Simulation summary

wurtzite CdTe (P63mc), at 4 GPa; DFT-HSE06 (remark: without LO-TO splitting); ω_max(Γ) 164 cm-1; vs measured: CdTe (F-43m) at ambient pressure: highest zone-centre phonon = 141 cm⁻¹ (Raman scattering)
Mg₂Zn₂S₃Te (R3m, No. 160), -0.75% biaxial strain in the (0001) plane; SevenNet-l3i5 (machine-learned potential) (remark: without LO-TO splitting); ω_max(Γ) 354 cm-1
Zr₂PtAl₃ (P3m1, No. 156), on the lattice of Ti2PtAl3; SevenNet-0 (machine-learned potential) (remark: without LO-TO splitting); ω_max(Γ) 451 cm-1
NaCl-type ScSe, -0.75% biaxial strain in the (110) plane; SevenNet-l3i5 (machine-learned potential) (remark: without LO-TO splitting); ω_max(Γ) 238 cm-1
monoclinic Ga₂O₃, +1% biaxial strain in the (001) plane; DFT-PBEsol (remark: without LO-TO splitting); ω_max(Γ) 728 cm-1; vs measured: unstrained Ga2O3 (β, C2/m): highest zone-centre phonon = 766.7 cm⁻¹ (298 K, Ag(10), highest Raman-active mode)
In₄SnS₃ (I4/mmm, No. 139), on the lattice of In4GeS3; DFT-HSE06 (remark: without LO-TO splitting); ω_max(Γ) 226 cm-1
TaZnGaAl (I-4m2); MACE-MPA-0 (machine-learned potential) (remark: without LO-TO splitting); ω_max(Γ) 348 cm-1
TiMo5 (Cmmm); DFT-HSE06 (remark: without LO-TO splitting); ω_max(Γ) 301 cm-1
SrLa₂Te₂F₄ (I4/mmm, No. 139), on the lattice of SrLa2Se2F4; DFT-r2SCAN (remark: without LO-TO splitting); ω_max(Γ) 408 cm-1
GaNbO4 (I-4m2); DFT-PBEsol (remark: without LO-TO splitting); ω_max(Γ) 668 cm-1
Ti₃Fe₂Co (Cm, No. 8); MACE-MPA-0 (machine-learned potential) (remark: without LO-TO splitting); ω_max(Γ) 279 cm-1
Sr₄Zn₃Ga (Pmm2, No. 25); DFT-PBEsol (remark: without LO-TO splitting); ω_max(Γ) 188 cm-1